{"formula": "LuNi2B2C", "sg": "I4/mmm", "xc": "GGA-PBE", "formation enthalpy [eV/atom]": -0.51}
{"formula": "CoBe4N", "sg": "C2/m", "xc": "r²SCAN", "formation enthalpy [eV/atom]": -0.39}
{"formula": "TlAlSe2", "sg": "I4/mcm", "xc": "HSE", "calculated band gap E_g [eV]": 1.07}
{"formula": "Ag2HgSnS4", "sg": "I-42m", "xc": "GGA-PBE", "calculated band gap E_g [eV]": 0.00, "expt.": "Ag2HgSnS4 (orthorhombic): band gap 1.45 eV (77 K)"}
{"formula": "InAlF4", "sg": "P6222", "xc": "GGA-PBE", "calculated band gap E_g [eV]": 4.23}
{"formula": "LaCuAl3", "sg": "I4mm", "xc": "GGA-PBEsol", "electron-phonon resistivity at 300 K along the direction of highest conductivity [μΩ·cm]": 11.79, "electrical resistivity anisotropy ratio (max/min)": 1.57, "electron-phonon resistivity at 77 K in the Ziman approximation [μΩ·cm]": 1.90, "phonon-limited (1/ρ)(dρ/dT) at T = 300 K [% per K]": 0.37, "electron momentum relaxation time at 300 K (Drude model) [fs]": 20.6, "Drude plasma frequency ω_p from PBEsol [eV]": 4.21}
{"formula": "A15 Mo3Al", "sg": "Pm-3n", "case": "on the lattice of Mo3Ga", "xc": "GGA-PBEsol", "calculated band gap E_g [eV]": 0.00, "expt.": "unstrained Mo3Al (Pm-3n): band gap 0 eV (a metal, no gap)"}
{"formula": "half-Heusler GdNiSb", "xc": "r²SCAN", "total magnetic moment per atom [μB per atom]": 0.00}
{"formula": "ScInN2", "sg": "P-4m2", "case": "-1.2% uniaxial strain along [001]", "xc": "WC", "calculated band gap E_g [eV]": 1.28}
{"formula": "NaCl-type VH", "xc": "r²SCAN+rVV10", "calculated density [g/cm³]": 5.76, "cohesive energy [eV/atom]": 3.85, "DOS at the Fermi level [per eV per atom]": 0.78, "expt.": "VH (phase not stated): density 5.4 g/cm³"}
{"formula": "K2PtF6", "sg": "P-3m1", "xc": "r²SCAN+rVV10", "compression modulus [GPa]": 39}
{"formula": "K2MnFeF6", "sg": "Immm", "case": "start: r²SCAN", "xc": "spin-polarised G0W0@r²SCAN (with PBE+U's spin-orbit coupling added)", "r2SCAN+G0W0 band gap with SOC [eV]": 4.33, "conduction band edge spin splitting (r2SCAN+G0W0 with SOC) [eV]": 0.07, "position of the lowest empty d state relative to the CBM from r²SCAN-based G₀W₀ with spin-orbit coupling [eV]": 0.82}
{"formula": "SrZn2As2", "sg": "P-3m1", "xc": "PET-OMAD-S (machine-learned potential)", "remark": "without LO-TO splitting", "highest phonon wavenumber at q = 0 (without LO–TO splitting) [1/cm]": 196}
{"formula": "Mn(ClO4)2", "sg": "R-3", "xc": "r²SCAN+U", "calculated density [g/cm³]": 2.71}
{"formula": "ceria (CeO2)", "case": "-1% biaxial strain in the (001) plane", "xc": "r²SCAN", "remark": "without LO-TO splitting", "highest phonon wavenumber at q = 0 (without LO–TO splitting) [1/cm]": 452, "expt.": "unstrained CeO2 (fluorite, Fm-3m): highest zone-centre phonon 465 cm⁻¹"}
{"formula": "Be4OF6", "sg": "Pmn21", "xc": "r²SCAN+rVV10", "calculated band gap E_g [eV]": 9.27}
{"formula": "Cs3Sr2CaBi3", "sg": "Pmmn", "xc": "r²SCAN+rVV10", "V/N [A^3/atom]": 47.6}
{"formula": "LiMgMoF6", "sg": "Cm", "xc": "r²SCAN+U", "formation enthalpy [eV/atom]": -3.14}
{"formula": "B2 ZrRu", "sg": "Pm-3m", "case": "+1.5% biaxial strain in the (001) plane", "xc": "WC", "remark": "without LO-TO splitting", "highest phonon wavenumber at q = 0 (without LO–TO splitting) [1/cm]": 183}
{"formula": "LiSbTeO6", "sg": "P312", "xc": "HSE", "calculated band gap E_g [eV]": 3.98}
{"formula": "ZrBr4", "sg": "P2/c", "xc": "r²SCAN+rVV10", "frequency of the lowest-lying optical mode [1/cm]": 33, "max. Gamma-point phonon frequency (incl. LO/TO splitting) [1/cm]": 315}
{"formula": "BaAlGeH", "sg": "P3m1", "case": "+2% biaxial strain in the (0001) plane", "xc": "BLYP", "conduction-band effective mass [m_e]": 0.08}
{"formula": "ScGaN2", "sg": "P3m1", "xc": "PET-OMat-S+D3(BJ) (machine-learned potential)", "lattice thermal conductivity at 300 K, averaged over x, y and z [W/(m K)]": 47.77, "lattice contribution to the thermal conductivity normal to the c axis at 300 K [W/(m K)]": 52.97, "κ_L,c(300 K) [W/(m K)]": 37.38, "orientation-averaged phonon thermal conductivity at 300 K for isotopically pure material [W/(m K)]": 49.27}
{"formula": "CdAs2O6", "sg": "P-31m", "case": "+2.25% uniaxial strain along [0001]", "xc": "GGA-PBEsol", "E_strain [meV/atom]": 2.188, "σ (uniaxial, tension positive) [GPa]": 3.110}
{"formula": "NiMnO(PO4)", "sg": "C2/c", "xc": "r²SCAN+U", "remark": "the magnetic order is undecided", "site magnetic moment (max.) [Bohr magnetons]": 3.41, "saturation magnetic polarisation J_s [T]": 0.27, "energetic preference for ferromagnetism over the lowest-lying alternative ordering [meV per magnetic atom]": -7}
{"formula": "Li2CuSn", "sg": "F-43m", "xc": "PET-OMat-S (machine-learned potential)", "formation enthalpy [eV/atom]": -0.34}
{"formula": "HfSnSe4", "sg": "P-3m1", "case": "Nb atom occupying a Sn lattice site, 16.7% Nb", "xc": "r²SCAN+D3(BJ)", "calculated gap between the highest occupied and lowest unoccupied levels [eV]": 0.000}
{"formula": "ZrMoSi4", "sg": "P2", "case": "+1.6% biaxial strain in the (010) plane", "xc": "r²SCAN", "calculated band gap E_g [eV]": 0.00}
{"formula": "Si: the Si(001) surface with 1 Cl, 2 F and 1 H added, structure ef3617", "xc": "r²SCAN", "total energy change from the initial state [eV]": -3.31}
{"formula": "Cs2AgMnCl6", "sg": "I4/mmm", "xc": "r²SCAN+U", "site magnetic moment (max.) [Bohr magnetons]": 4.17, "saturation magnetic polarisation J_s [T]": 0.17, "spin polarization ratio at the Fermi energy (absolute value) [%]": 100, "energetic preference for ferromagnetism over the lowest-lying alternative ordering [meV per magnetic atom]": 48}
{"formula": "AcS", "sg": "P63/mmc", "xc": "r²SCAN+rVV10", "total magnetic moment per atom [μB per atom]": 0.00}
{"formula": "Cs3Pd3S4", "sg": "Cmmm", "xc": "r²SCAN", "formation enthalpy [eV/atom]": -0.82}